DFT results

Compound, Space group, System, Functional, Remark, Result, experimental value
cubic SiCl₄, "I-43m, No. 217", at a pressure of 2 GPa, HSE06+D3, -, lattice constant a 6.538 Å; ρ 2.019 g/cc; average nearest-neighbor distance ⟨dNN⟩ 2.006 Å; shortest bond length from Cl to its first coordination sphere 2.006 Å; distance from chlorine to the furthest atom in its first coordination sphere 2.006 Å; relative volume variation -23.84 %, SiCl4 (phase not stated) at ambient pressure: density 1.9 g/cm³ (solid)
chalcopyrite CdSnP2, I-42d, -, DFT (r2SCAN), -, lattice constant a 5.933 Å; c lattice constant 11.598 Å, "a = 5.9, c = 11.513 Å (X-ray diffraction)"
monoclinic GaAlP₂, "C2/m, No. 12", -, DFT (r2SCAN), -, lattice constant a 13.08 Å; b-axis lattice constant 3.850 Å; c lattice constant 6.666 Å; ρ 3.186 g/cc; average nearest-neighbor distance ⟨dNN⟩ 2.296 Å; interaxial angle β in the conventional cell 99.79 degrees, -
cubic BeZn₃Te₄, "P-43m, No. 215", -0.75% equibiaxial strain in (111), DFT (r2SCAN), -, lattice constant a 5.979 Å; ρ 5.559 g/cc; average nearest-neighbor distance ⟨dNN⟩ 2.532 Å; shortest bond length from Zn to its first coordination sphere 2.626 Å; distance from zinc to the furthest atom in its first coordination sphere 2.635 Å; strain along the (111) plane normal 0.409 %, -
BaTiO3, Amm2, "Er substituting for Ti, 1 in 8", DFT-PBEsol, -, lattice constant a 3.985 Å; b-axis lattice constant 5.714 Å; c lattice constant 5.737 Å; mean dopant–neighbour distance over the 6 closest atoms 2.128 Å; atomic volume change ΔΩ/Ω0 2.968 %, -
orthorhombic ZnGeO₃, "Amm2, No. 38", -, DFT (r2SCAN), -, lattice constant a 3.012 Å; b-axis lattice constant 5.580 Å; c lattice constant 8.490 Å; ρ 4.329 g/cc; average nearest-neighbor distance ⟨dNN⟩ 1.801 Å; shortest bond length from Zn to its first coordination sphere 2.013 Å, -
Sc3HfAl8, P3m1, -, DFT (r2SCAN), -, lattice constant a 5.294 Å; c lattice constant 8.755 Å; ρ 4.135 g/cc; average nearest-neighbor distance ⟨dNN⟩ 2.772 Å, -
FeGe2, I4/mcm, -, revTPSS, -, lattice constant a 5.821 Å; c lattice constant 4.852 Å, "a = 5.909, c = 4.955 Å (CuAl2 type, neutron diffraction)"
AgZn2AlO4, I-42m, -, DFT (r2SCAN), -, lattice constant a 4.817 Å; c lattice constant 8.354 Å; ρ 5.648 g/cc; average nearest-neighbor distance ⟨dNN⟩ 1.891 Å, -
K2HTiF7, P21/m, "O substituting for F (site 2 of 5), 1 in 28", hybrid DFT (HSE06), -, lattice constant a 6.168 Å; b-axis lattice constant 6.030 Å; c lattice constant 9.261 Å; average distance from the dopant atom to the nearest neighboring atom 1.492 Å; atomic volume change ΔΩ/Ω0 0.377 %, -
orthorhombic Mo₂VReTe₈, "Imm2, No. 44", +2% equibiaxial strain in (010), r2SCAN+rVV10, -, lattice constant a 3.605 Å; b-axis lattice constant 27.97 Å; c lattice constant 6.258 Å; ρ 7.630 g/cc; average nearest-neighbor distance ⟨dNN⟩ 2.716 Å; shortest bond length from Re to its first coordination sphere 2.699 Å, -
orthorhombic VW₂Si₆, "Immm, No. 71", at a pressure of 16 GPa, DFT (r2SCAN), -, lattice constant a 3.115 Å; b-axis lattice constant 7.650 Å; c lattice constant 9.313 Å; ρ 8.784 g/cc; average nearest-neighbor distance ⟨dNN⟩ 2.517 Å; shortest bond length from Si to its first coordination sphere 2.503 Å, -
CaAl4O7, C2/c, -, AM05, -, lattice constant a 12.927 Å; b-axis lattice constant 8.921 Å; c lattice constant 5.449 Å; lattice parameter β 106.97 degrees, "a = 12.894, b = 8.89, c = 5.449 Å (powder, X-ray diffraction, on the paper's own axes)"
hcp CrH, -, -, optB88-vdW, -, lattice constant a 2.671 Å; c lattice constant 4.344 Å, a = 2.727 Å (hcp)
trigonal Ga₂AlSb₃, "P31m, No. 157", "Bi incorporated on the Sb sublattice (next to 4 Ga), 1 of 18 replaced", DFT (r2SCAN), -, lattice constant a 7.520 Å; c lattice constant 7.155 Å; mean dopant–neighbour distance over the 4 closest atoms 2.722 Å; atomic volume change ΔΩ/Ω0 0.559 %, -
A15 V3Ir, Pm-3n, -, r2SCANh, -, lattice constant a 4.740 Å, a = 4.785 Å (Cr3Si type)
rhombohedral graphite (C), R-3m, -, rev-vdW-DF2, -, lattice constant a 2.466 Å; c lattice constant 9.975 Å; ρ 2.279 g/cc; average nearest-neighbor distance ⟨dNN⟩ 1.424 Å; shortest bond length from C to its first coordination sphere 1.424 Å; distance from carbon to the furthest atom in its first coordination sphere 1.424 Å, "a = 2.46, c = 10.061 Å (rhombohedral graphite, hexagonal axes, X-ray diffraction); C (graphite, P63/mmc): density 2300 kg/m³, or 2.3 g/cm³ (293 K)"
tetragonal EuFe₂Si₂, "I4/mmm, No. 139", "Cr incorporated on the Fe sublattice, 1 of 10 replaced", DFT-PBEsol, -, lattice constant a 3.938 Å; c lattice constant 9.800 Å; mean dopant–neighbour distance over the 4 closest atoms 2.340 Å; atomic volume change ΔΩ/Ω0 0.975 %, -
L12 TaIr₃, "Pm-3m, No. 221", at a pressure of 6 GPa, DFT (r2SCAN), -, lattice constant a 3.877 Å; ρ 21.59 g/cc; average nearest-neighbor distance ⟨dNN⟩ 2.741 Å; shortest bond length from Ir to its first coordination sphere 2.741 Å; distance from iridium to the furthest atom in its first coordination sphere 2.741 Å; relative volume variation -1.635 %, "TaIr3 (Pm-3m) at ambient pressure: a = 3.886 Å (diffraction), density 20.6 g/cm³ (approximate)"
tetragonal NbPd₁₄Zn, "P4/mmm, No. 123", "In incorporated on the Pd sublattice (site 1 of 5), 1 of 28 replaced", DFT (r2SCAN), -, lattice constant a 5.566 Å; c lattice constant 7.774 Å; mean dopant–neighbour distance over the 12 closest atoms 2.808 Å; atomic volume change ΔΩ/Ω0 0.753 %, -
tetragonal Ti₆MoFe, "I4/mmm, No. 139", +2.25% [001] uniaxial strain, DFT (r2SCAN), -, lattice constant a 4.332 Å; c lattice constant 13.63 Å; ρ 5.702 g/cc; average nearest-neighbor distance ⟨dNN⟩ 2.690 Å; shortest bond length from Mo to its first coordination sphere 2.622 Å; distance from molybdenum to the furthest atom in its first coordination sphere 2.622 Å, -
hexagonal TaW₃Se₈, "P-6m2, No. 187", -, r2SCAN+D3(BJ), -, lattice constant a 3.338 Å; c lattice constant 26.01 Å; ρ 9.026 g/cc; average nearest-neighbor distance ⟨dNN⟩ 2.545 Å; shortest bond length from W to its first coordination sphere 2.538 Å; distance from tungsten to the furthest atom in its first coordination sphere 2.538 Å, -
orthorhombic Hf₇AlC₂N₂, "Pmm2, No. 25", at a pressure of 16 GPa, DFT (r2SCAN), -, lattice constant a 3.197 Å; b-axis lattice constant 7.414 Å; c lattice constant 7.178 Å; ρ 12.97 g/cc; average nearest-neighbor distance ⟨dNN⟩ 2.128 Å; shortest bond length from Hf to its first coordination sphere 2.131 Å, -
Cs4STe, R-3m, -, DFT (r2SCAN), -, lattice constant a 6.050 Å; c lattice constant 29.81 Å; ρ 3.644 g/cc; average nearest-neighbor distance ⟨dNN⟩ 3.605 Å; average distance from Te to its 8 nearest neighbors 3.813 Å, -
Hf3GeO8, I-42m, "Sc substituting for Hf (8-fold site), 1 in 12", DFT (r2SCAN), -, lattice constant a 4.988 Å; c lattice constant 10.44 Å; mean dopant–neighbour distance over the 8 closest atoms 2.225 Å; atomic volume change ΔΩ/Ω0 0.142 %, -
hexagonal BaCaSbH, "P-6m2, No. 187", -, hybrid DFT (HSE06), -, lattice constant a 5.185 Å; c lattice constant 4.906 Å; ρ 4.365 g/cc; average nearest-neighbor distance ⟨dNN⟩ 2.723 Å; average distance from Sb to its 3 nearest neighbors 2.993 Å, -
rhombohedral MoTiCSi, "R3m, No. 160", -, DFT (r2SCAN), -, lattice constant a 3.073 Å; c lattice constant 19.15 Å; ρ 5.849 g/cc; average nearest-neighbor distance ⟨dNN⟩ 2.245 Å; shortest bond length from Mo to its first coordination sphere 2.121 Å; distance from molybdenum to the furthest atom in its first coordination sphere 2.121 Å, -
rhombohedral Mg₂Pd₄AuBi, "R-3m, No. 166", -, DFT (r2SCAN), -, lattice constant a 4.550 Å; c lattice constant 22.84 Å; ρ 10.71 g/cc; average nearest-neighbor distance ⟨dNN⟩ 2.736 Å; shortest interatomic distance d_min 2.686 Å, -
triclinic CsCuS₆, "P-1, No. 2", -, BLYP, it relaxed far from the starting structure, "lattice constant a 8.186 Å; b-axis lattice constant 17.149 Å; c lattice constant 11.618 Å; lattice angle α 79.39 degrees; lattice parameter β 82.35 degrees; unit cell angle ∠(a, b) 81.58 degrees", -
rhombohedral In₆WO₁₂, "R-3, No. 148", +3% equibiaxial strain in (0001), DFT (r2SCAN), -, lattice constant a 9.803 Å; c lattice constant 8.733 Å; ρ 7.298 g/cc; average nearest-neighbor distance ⟨dNN⟩ 2.051 Å; shortest bond length from W to its first coordination sphere 1.933 Å; distance from tungsten to the furthest atom in its first coordination sphere 1.933 Å, "unstrained In6WO12 (rhombohedral, R-3): a = 9.48, c = 8.941 Å (powder, X-ray diffraction)"
triclinic NSe₂O, "P-1, No. 2", at a pressure of 2 GPa, r2SCAN+D3(BJ), -, lattice constant a 3.964 Å; b-axis lattice constant 7.717 Å; c lattice constant 10.10 Å; ρ 4.449 g/cc; average nearest-neighbor distance ⟨dNN⟩ 1.712 Å; shortest bond length from N to its first coordination sphere 1.711 Å, -
Ta5Al2C3, R-3m, -, DFT (r2SCAN), -, lattice constant a 3.086 Å; c lattice constant 49.71 Å; ρ 12.09 g/cc; average nearest-neighbor distance ⟨dNN⟩ 2.320 Å, -